Simulation summary

Crystal & Symmetry & System & Method & Result & experiment \\
\hline
CuPd₆Ta & P4/mmm & - & DFT (r2SCAN) & colour CIELAB (L*) 84; colour CIELAB (a*) -2; colour CIELAB (b*) 2; colour CIELAB (C*) 3 & - \\
ZnBeSi2N4 & I-4 & - & DFT (r2SCAN) & bulk modulus 224 GPa & - \\
AlMnSi & I4/mmm & - & DFT (PBEsol) & volume 13.3 Å³ per atom & - \\
Si5H8Cl4 & I-4 & - & r2SCAN+rVV10 & mean Bader charge (Si) 1.68 e; mean Bader charge (H) -0.66 e; mean Bader charge (Cl) -0.78 e & - \\
Co₂YbSi₂ & I4/mmm & - & DFT (r2SCAN) & energy of formation -0.68 eV per atom & - \\
Ag₅SeF₄ & I4/m & - & DFT (r2SCAN) & interband ε2 (3 eV) 1.6; interband ε2 (5 eV) 3.3 & - \\
Ga₂CuSe₃I & Cm & - & r2SCAN+rVV10 & mean electron mass 0.21 electron masses & - \\
ScI₃O₉ & R-3 & conduction-band electrons & r2SCAN + spin-orbit coupling & highest power factor over relaxation time (300 K) 15 ×10¹⁰ W/(m K² s); highest power factor over relaxation time (600 K) 15 ×10¹⁰ W/(m K² s); highest power factor over relaxation time (900 K) 15 ×10¹⁰ W/(m K² s) & - \\
V₂Ca₂O₇ & P-1 & (001) face, O termination above O and CaO, from the bulk band edges & DFT (r2SCAN) & surface ionization energy 7.12 eV & - \\
half-Heusler NiScSb & - & Ni vacancy, in the growth environment that most promotes this defect & r2SCAN with HSE06 band edges & formation energy with Fermi level in mid gap 0.34 eV & - \\
Ra₂Po₃ & P-1 & - & r2SCAN+rVV10 & energy above hull 68 meV/atom; cohesive energy 3.49 eV/atom; density 7.60 g/cm³; formation energy with spin-orbit coupling -1.264 eV/atom & - \\
RhMnAs & P-62m & - & DFT (r2SCAN) & log moment slope with log volume 0.50; hydrostatic bulk modulus 146 GPa & bulk modulus 117.2 GPa (high-pressure X-ray diffraction) \\